First-principles data

LiLaPu2N4 [Cmcm, orthorhombic] by r2SCAN → Pu 5f electron count per atom (filled states) 4.9, occupied Pu 5f band center relative to the Fermi level -1.64 eV, N 2p electron count per atom (filled states) 3.9, occupied N 2p band center relative to the Fermi level -3.08 eV
Hf2Ga [I4/mcm, tetragonal] by r2SCAN → ε″ (interband, 0.5 eV) 63, ε″ (interband, 0.75 eV) 31, ε″ (interband, 1 eV) 19, ε″ (interband, 1.25 eV) 19, ε″ (interband, 1.5 eV) 13, ε″ (interband, 2 eV) 12
Ti2TaCu3 [Cmmm] by PBEsol → enthalpy of formation -0.01 eV/atom
V2FeCo2 [Cmc21, orthorhombic] by r2SCAN → density of states at the Fermi level 0.61 per eV per atom
magnesium orthotellurate [R-3, rhombohedral], Tm dopant on a Mg site (TmMg), in the growth that favours it most by r²SCAN with HSE06 band edges (remark: further charges may be stable) → formation energy at the VBM for charge state +1 -2.13 eV, formation energy at the VBM for charge state -1 7.14 eV
La3Rh4In7 [C2/m, monoclinic] by r2SCAN → reflectivity at 450 nm 50 %, reflectivity at 550 nm 56 %, reflectivity at 633 nm 60 %, reflectivity at 650 nm 60 %
C12H12Br4O2 [C2/c, monoclinic] by r²SCAN+rVV10 → me* 9.30 m0
BaAg2TeSe4 [I222, orthorhombic] by r²SCAN+rVV10 (remark: elastically unstable) → C11 58.1 GPa, C12 31.9 GPa, C13 24.8 GPa, C22 46.2 GPa, C23 22.0 GPa, C33 42.1 GPa
CaPtIn [Pnma, orthorhombic] by r2SCAN → magnetic moment 0.00 Bohr magnetons per atom
Sr2MgMoO6 [I4/m], Li on Sr's site, in the growth that favours it most by r²SCAN with HSE06 band edges (remark: further charges may be stable) → formation energy at the VBM for charge state -1 3.46 eV
Fr2K2OI2 [I4/mmm, tetragonal] by r²SCAN+rVV10 shifted to the HSE06 gap → theoretical excess of the optical onset over the energy gap 0.10 eV, direct optical absorption onset E_onset at 10 μm⁻¹ 4.22 eV, direct-transition absorption coefficient α(589 nm) 0.00 per μm, limiting efficiency of a 0.5-micrometre-thick solar cell based on the direct absorption spectrum 11.8 %
zinc-blende gallium arsenide, vacancy–Si defect pair (VGa–SiAs) by HSE06 (remark: Si_As–v_Ga can rearrange into a lower defect) → metastable E(2−/−) - E_VBM 0.45 eV, metastable E_CBM - E(2−/−) 0.90 eV
calcium antimonide [P-3m1, trigonal] by r²SCAN+rVV10 shifted to the HSE06 gap → theoretical excess of the optical onset over the energy gap 0.66 eV, direct optical absorption onset E_onset at 10 μm⁻¹ 2.35 eV, direct-transition absorption coefficient α(589 nm) 2.4 per μm, limiting efficiency of a 0.5-micrometre-thick solar cell based on the direct absorption spectrum 13.7 %
C10H17O2PS [C2] by r²SCAN+rVV10 shifted to the HSE06 gap → direct optical absorption onset E_onset at 1 μm⁻¹ 6.16 eV, theoretical excess of the optical onset over the energy gap 0.12 eV, direct optical absorption onset E_onset at 10 μm⁻¹ 6.39 eV, direct-transition absorption coefficient α(589 nm) 0.00 per μm, limiting efficiency of a 0.5-micrometre-thick solar cell based on the direct absorption spectrum 0.0 %
Ti2RuSi2 [P4/mbm, tetragonal], -2.4% uniaxial strain along [100], other dimensions held by r2SCAN → mean NN distance 2.429 Å, smallest first-neighbour distance of titanium 2.546 Å, longest Ti bond length in the first coordination shell 3.206 Å
C16H10Cu3N7S3 [P1, triclinic] by r²SCAN+rVV10 shifted to the HSE06 gap → theoretical excess of the optical onset over the energy gap 0.07 eV, direct optical absorption onset E_onset at 10 μm⁻¹ 3.63 eV, direct-transition absorption coefficient α(589 nm) 0.00 per μm, limiting efficiency of a 0.5-micrometre-thick solar cell based on the direct absorption spectrum 12.0 %
LiNiFeF6 [P42nm] by HSE06 → theoretical energy gap 4.22 eV
lithium hexafluoroantimonate [Fm-3m, cubic] by PBEsol → enthalpy of formation -2.52 eV/atom
orthorhombic tantalum(V) nitride, Mo dopant on a Ta site (MoTa), site 8f at 0 0.13 0.56, in equilibrium with the phases into which the crystal would decompose by r²SCAN with HSE06 band edges → formation energy at the VBM for charge state +1 -0.41 eV, formation energy at the VBM for charge state 0 1.37 eV, formation energy at the VBM for charge state -1 3.37 eV, formation energy at the VBM for charge state -2 5.78 eV, formation energy at the VBM for charge state -3 8.07 eV
RbSnS4 [P21/c] by r²SCAN+rVV10 → C46 6.1 GPa
zinc peroxide [Pa-3, cubic], +1% biaxial strain in the (110) plane by HSE06 → theoretical energy gap 4.38 eV; vs observed: ZnO2 (Pa-3): band gap = 4.5 eV (nanostructure, optical measurement)
TaRhP [Pnma, orthorhombic] by r2SCAN → bare Drude plasma energy 3.20 eV, minimum unscreened ħω_p over polarizations 3.07 eV, αs (opaque sample) 48 %, luminous transmittance of a 10 nm thick film 20 %, avg. Im ε_inter for λ from 800 to 2500 nm 25
La2BiO2 [I4/mmm, tetragonal] by r2SCAN (remark: without LO-TO splitting) → maximum zone-center phonon frequency (no LO-TO splitting) 431 cm⁻¹
Sr2Fe2OSe2F2 [I4/mmm, tetragonal], spins ferromagnetic by AM05+U → maximum site-projected spin moment 3.649 Bohr magnetons